formula & symmetry & case & functional & remark & result & experiment \\
\hline
NiGe & P4/nmm & -4.5% biaxial strain in the (110) plane & DFT (r2SCAN) & - & wavenumber of the lowest-lying optical phonon at the Brillouin zone centre (negative if imaginary) 103.8 1/cm & - \\
barium niobium oxide (BaNb4O6) & No. 123 & - & DFT (r2SCAN) & - & root mean square Fermi velocity 4.99 10⁵ m/s; unscreened plasma frequency along a 3.37 eV; intraband plasma frequency for b-axis polarisation 3.37 eV; ωp (E ∥ c) 2.89 eV & - \\
RbNpSeS & No. 160 & - & r²SCAN+rVV10 & - & Np local moment 3.70 Bohr magnetons; Se local moment -0.04 Bohr magnetons; S local moment -0.04 Bohr magnetons & - \\
wurtzite gallium arsenide & - & -1.5% biaxial strain in the (11-20) plane & DFT (r2SCAN) & - & V/N 22.3 Å^3/atom & unstrained GaAs (F-43m): volume = 22.59 Å³/atom (diffraction) \\
Bi2O3 & Pbcn & holes & r²SCAN + SOC & - & absolute Seebeck coefficient S(T = 900 K) at doping level N = 1e+18 cm⁻³ 760 μV K⁻¹; absolute Seebeck coefficient S(T = 900 K) at doping level N = 1e+19 cm⁻³ 562 μV K⁻¹; absolute Seebeck coefficient S(T = 900 K) at doping level N = 1e+20 cm⁻³ 364 μV K⁻¹; absolute Seebeck coefficient S(T = 900 K) at doping level N = 1e+21 cm⁻³ 171 μV K⁻¹ & - \\
yttrium germanide (YGe3) & No. 63 & - & CHGNet 0.3.0 (machine-learned potential) & without LO-TO splitting & highest optical phonon frequency at Γ 189 1/cm & - \\
magnesium cadmium selenide (MgCdSe2) & No. 115 & hole trapped by its own lattice distortion & r²SCAN+rVV10 & no self-trapped carrier was found & trapping energy E_trap 0.00 eV & - \\
strontium calcium scandium oxide (SrCaSc2O5) & No. 26 & no spin & DFT (r2SCAN) & - & E_f -3.51 eV per atom & - \\